compound & space group & system & method & remark & result & measured \\
\hline
Ga$_{5}$Ge$_{2}$ & C2/m, no. 12 & - & DFT (r2SCAN) & - & density 5.02 g/cc; formation energy ΔE$_{cp}$ relative to the most competing phases 27 meV atom⁻¹; E$_{coh}$ per atom 3.11 eV atom⁻¹; DOS at E$_{F}$ 0.00 per eV per atom & - \\
Li3ScNp2Se6 & C2/m & - & DFT (r2SCAN) & - & spin splitting between the valence band edges 1.49 eV; onset of opposite-spin states above the bottom of the conduction band 0.34 eV & - \\
WBiSbO$_{6}$ & C2, no. 5 & - & DFT (r2SCAN) & - & 44 component of the elastic stiffness tensor in Voigt notation 22.1 GPa; 55 component of the elastic stiffness tensor in Voigt notation 53.0 GPa; 66 component of the elastic stiffness tensor in Voigt notation 48.3 GPa; 15 component of the elastic stiffness tensor in Voigt notation 0.3 GPa; 25 component of the elastic stiffness tensor in Voigt notation -3.9 GPa; 35 component of the elastic stiffness tensor in Voigt notation -4.5 GPa & - \\
C16H13FN2O2 & P-1 & - & r²SCAN+rVV10 & - & fluorine electric field gradient (V$_{zz}$) 27.3 ×10²¹ V/m²; EFG asymmetry parameter η at the F site 0.17 & - \\
Ga$_{2}$Pt$_{2}$ScY & P$\bar{3}$m1, no. 164 & - & PBEsol + SOC & - & electrical resistivity at 300 K 36.0 uOhm cm & - \\
Ga$_{2}$Zn$_{2}$Ba & P4/nmm, no. 129 & - & DFT (r2SCAN) & - & interband contribution to ε$_{2}$ at 3 eV 15; interband contribution to ε$_{2}$ at 5 eV 5.5 & - \\
chromium diphosphide & P$\bar{6}$m2, no. 187 & - & DFT (r2SCAN) & - & theoretical band gap 0.21 eV & - \\
(001)-oriented BaZnC$_{2}$N$_{4}$ surface & Pbca, no. 61 & top layer N, then C, from the bulk band edges & DFT (r2SCAN) & - & surface electron affinity 2.16 eV & - \\
a-Al$_{0.46}$Zr$_{0.3}$Si$_{0.15}$Hf$_{0.09}$O$_{1.77}$ & - & - & r²SCAN+rVV10 & a learned potential made the glass & 300 K min. thermal conductivity (Cahill-Pohl) 1.2 W/(m K); Cahill-Pohl lower limit to the thermal conductivity at high T 1.4 W/(m K); longitudinal sound velocity v$_{l}$ 6.24 km/s; v$_{T}$ 3.39 km/s & - \\
pyrite-type platinum diantimonide & - & - & OFR2 & - & V/N 22.5 Å^3/atom & volume = 22.28 Å³/atom (diffraction) \\
MnAgSe$_{2}$ & P$\bar{3}$m1, no. 164 & - & DFT (r2SCAN) & - & free-carrier plasma energy without interband screening 2.86 eV; lowest of the three principal unscreened plasma energies 2.47 eV; ħω of the lowest plasmon 17.25 eV; total solar absorptance of an opaque surface 58 %; daylight transmittance of a 10 nm film 60 %; hyperbolic bandwidth 0.00 eV & - \\
C18H8B2N4S4 & P-1 & - & hybrid DFT (HSE06) & - & theoretical band gap 1.60 eV & - \\